Measured properties

When PrCrO3 (orthorhombic perovskite, Pnma, 20 atoms per cell, 300 K, Pbnm setting, neutron powder diffraction) is measured, the cell volume is 230.6 Å³.
When Hf (P63/mmc, 2 atoms per cell) is measured, the cell volume is 44.64 Å³.
When MgHN (P6/m, 36 atoms per cell, 300 K, diffraction) is measured, the cell volume is 427.5 Å³.
When BH3OF4 (P-1, Z = 2, diffraction) is measured, the cell volume is 177.2 Å³.
Researchers measured GdB2 (AlB2 type, P6/mmm, 3 atoms per cell, X-ray powder diffraction) and found that its cell volume is 37.46 Å³.
Researchers measured TiO (fcc, Fm-3m, 8 atoms per cell) and found that its cell volume is 72.88 Å³.
When Cs2PtI6 (Fm-3m, 36 atoms per cell, diffraction) is measured, the cell volume is 1389 Å³.
When InPt5P (tetragonal 1-5-1 layered structure, P4/mmm, 7 atoms per cell, 300 K, synchrotron powder XRD) is measured, the cell volume is 108.6 Å³.